formula; space group; case; experiment; functional; remark; result
Ga5Ir2Sr; Immm; -; -; DFT (r2SCAN); -; "electric field gradient V_zz at Sr 6.63 ×10²¹ V/m²; electric field gradient asymmetry η at the strontium nucleus 0.12; Sr quadrupolar coupling constant C_Q (absolute value) 48.9 MHz; highest NQR transition frequency for Sr 8.14 MHz"
Sc3Hf2Sb3; P63/mcm; -; -; DFT (r2SCAN); -; "spectral reflectance R(λ) at 450 nm 40 %; spectral reflectance R(λ) at 550 nm 42 %; spectral reflectance R(λ) at 633 nm 42 %; spectral reflectance R(λ) at 650 nm 43 %"
Ga2PtIr; P4/mmm; -; -; DFT (r2SCAN); -; "electric field gradient V_zz at Ga -3.69 ×10²¹ V/m²; electric field gradient asymmetry η at the gallium nucleus 0.91; Ga quadrupolar coupling constant C_Q (absolute value) 15.2 MHz; highest NQR transition frequency for Ga 8.62 MHz"
ScNpO6H2; P-1; -; -; r2SCAN+SOC; -; "spin splitting of the valence band 0.00 meV; α (VB spin splitting) 0.00 eV Å; spin splitting of the conduction band 0.00 meV; CB spin-splitting coefficient α 0.00 eV Å"
Al4Nb5; P63/mcm; -; -; DFT (r2SCAN); metallic, and in good metals electrons carry most of the heat; "Pugh ratio (K/G) 2.08; longitudinal sound velocity v_L 6.44 km/s; transverse acoustic velocity 3.48 km/s; Debye sound velocity v_D 3.89 km/s; Debye temperature 451 K; κ_L,min 1.1 W/(m K)"
SnAuTe4; P2/m; -; -; r2SCAN+rVV10; -; "ħω_p (intraband, unscreened) 3.23 eV; minimum unscreened plasma energy over polarizations 1.88 eV; lowest-energy plasmon 15.22 eV; solar absorptance at zero transmittance 54 %; visible transmittance T_vis at a film thickness of 10 nm 36 %; spectral width of the hyperbolic regime 0.00 eV"
scheelite-type europium(II) molybdate; -; -; -; DFT (r2SCAN); -; "magnetic moment on the europium atom 6.57 μB; magnetic moment on the molybdenum atom 0.13 μB"
Ba2Mg2P3; C2/m; -; -; HSE06+SOC; -; "number density of carriers of each sign without doping at 600 K 1.3e+16 cm⁻³; number density of carriers of each sign without doping at 900 K 4.8e+17 cm⁻³"
Al4CuNi5; P4/mmm; -; -; DFT (r2SCAN); -; "plasma energy ħω_p 5.71 eV; √⟨v_F²⟩ 5.98 ×10⁵ m/s; ρ_0λ product 9.45 ×10⁻¹⁶ Ω m²; minimum unscreened plasma frequency 4.64 eV; Drude plasma energy (maximum over directions) 6.18 eV; ρ × λ (best axis) 7.97 ×10⁻¹⁶ Ω m²"
TaSi2 on Si(111), with segregated In; -; -; -; r2SCAN with HSE06 band edges; this method failed its lab check; "barrier height Φ_Bn 0.53 eV; barrier height Φ_Bp 0.59 eV"
Ag2GaBO4; I-4; (101) surface, on: cation; -; DFT (r2SCAN); -; E_ad of CO on a metal(loid) cation -0.89 eV
ordered AlP0.4As0.6; Imm2; -; -; DFT (r2SCAN); -; "lowest ω_opt(Γ) (< 0 if imaginary) 83.88 cm⁻¹; lattice thermal conductivity at 300 K, averaged over x, y and z 47.47 W/(m K); orientation-averaged phonon thermal conductivity at 300 K for isotopically pure material 47.47 W/(m K)"
SnTaHfTe6; P3m1; -; -; r2SCAN+D3(BJ); -; "calculated density 7.601 g/cm³; ⟨d_NN⟩ 2.870 angstrom; lattice parameter a 3.930 angstrom; cell length c 20.31 angstrom; mean distance between the tellurium site and the 3 closest atoms 2.870 angstrom"
AlCo4Fe3; P4/mmm; -; -; DFT (r2SCAN); -; "average QTAIM charge of Fe 0.26 e; average QTAIM charge of Co -0.66 e; average QTAIM charge of Al 1.85 e"
SnLa2SrN; P4/mmm; 119Sn nuclear gamma resonance (NGR) spectrum; -; r2SCAN+rVV10; -; "δ(Sn) relative to CaSnO3 or SnO2 1.75 mm/s; electric quadrupole splitting at the tin nucleus -0.16 mm/s; electric field gradient V_zz at Sn 1.91 ×10²¹ V/m²; electric field gradient asymmetry η at the tin nucleus 0.00"
HgZnSe2; Pmn21; -; -; HSE06+SOC; -; "intrinsic thermopower at 600 K with a scattering rate proportional to the density of states -680 μV K⁻¹; intrinsic thermopower at 900 K with a scattering rate proportional to the density of states -452 μV K⁻¹"
HfCrSb4; Cm; -; -; DFT (r2SCAN); metallic, and in good metals electrons carry most of the heat; "Pugh ratio (K/G) 1.91; longitudinal sound velocity v_L 3.57 km/s; transverse acoustic velocity 1.98 km/s; Debye sound velocity v_D 2.21 km/s; Debye temperature 228 K; κ_L,min 0.50 W/(m K)"
Pm-3m TmAu(111) on Fm-3m Ni(111); -; -; -; r2SCAN+rVV10; -; "work of separation W_sep 3.13 J/m²; smallest cross-interface atomic separation 2.56 angstrom; ΔΦ (TmAu relative to Ni) -1.27 eV"
RuTe8Cl2; C2/c; -; -; r2SCAN+rVV10; -; "average QTAIM charge of Ru -0.08 e; average QTAIM charge of Te 0.18 e; average QTAIM charge of Cl -0.67 e"
LiKCsSb; P-3m1; -; -; HSEsol; -; magnetic moment per atom 0.00 μB per atom
Rb2AsGeH; P21/m; -; -; HSE12; -; theoretical E_g 1.10 eV
amorphous ZrO2 with a crystalline CrNb overlayer; -; -; -; r2SCAN with HSE06 band edges; "a learned potential made the glass; doubtful"; barrier height Φ_Bp 4.11 eV
Ga2Mg2Se4S; P-3m1; -; -; a model fitted to full electron-phonon transport (PBEsol, on bands fitted to HSE06's, with spin-orbit coupling); -; maximum p-type power factor (direction-averaged, from a model fitted to full matrix elements) 2.1 μW/(cm K²)
rock-salt yttrium monosulphide; -; -; shear modulus = 48.9 GPa (from the elastic constants, on a single crystal), Young's modulus = 125.5 GPa (single crystal, isotropic average of ultrasonic single-crystal elastic constants), Poisson's ratio = 0.284 (NaCl type, polycrystal), density = 4.92 g/cm³ (cubic), bulk modulus = 96.95 GPa (single crystal, from ultrasonic single-crystal elastic constants); DFT (r2SCAN); -; "shear modulus 48.3 GPa; Young's modulus 125 GPa; Poisson's ratio σ 0.29; calculated density 4.76 g/cm³; bulk modulus of elasticity 100 GPa; universal anisotropy factor A_U 2.7"
In2Zr9Hf; P4/mmm; -; -; Eliashberg theory (on r2SCAN's linear response, with PBEsol's spin-orbit correction); -; "γ (r2SCAN, with SOC correction if any) 37.05 mJ/(mol K²); T_c (anisotropic Eliashberg, r2SCAN, any SOC correction included) 1.7 K; λ 0.56; T_c (isotropic Migdal–Eliashberg) 1.7 K; superconducting gap variation across the Fermi surface (r2SCAN, SOC-corrected where applicable) 41 %; clean-limit London penetration depth (r2SCAN, with any spin-orbit correction) 89 nm"
YPt2Li; I4/mmm; on the lattice of YPt2Cu; -; DFT (LDA); -; "electronic density of states near the Fermi level (within about 0.2 eV) 0.564 states/eV per atom; ⟨v_F⟩ 4.905 10⁵ m/s"
MnMoTa2; Fm-3m; -; -; MACE-MPA-0 (machine-learned potential); -; volume per atom 15.7 A^3/atom
In2Ba3P4; C2/c; antisite phosphorus on the indium sublattice, at the allowed chemical potentials that minimize its formation energy; -; r2SCAN+rVV10 with HSE06 band edges; -; formation energy (E_F = E_g/2) 1.08 eV
MgCoCr4O8; I-4m2; -; -; r2SCAN+U and HSE06; -; "frequency of the strongest IR mode 474 cm⁻¹; highest infrared intensity among the vibrational modes 4295 km/mol; total IR intensity 9352 km/mol; highest polar LO phonon frequency 729 cm⁻¹"
BaCaGa4O8; Imm2; (100) surface, ending in O over Ga2O2, from the bulk band edges; -; DFT (r2SCAN); -; surface ionisation energy 7.04 eV
RhLiNa2Cl6; R3; -; -; DFT (r2SCAN); -; "Rh–Cl nearest-neighbor distance 2.37 angstrom; Li–Cl nearest-neighbor distance 2.52 angstrom; Na–Cl nearest-neighbor distance 2.70 angstrom"
InCuNd; P-62m; -; -; DFT (r2SCAN); -; "occupation n_5p per In atom 2.4; centroid of the occupied In 5p PDOS (E_F = 0) -2.19 eV"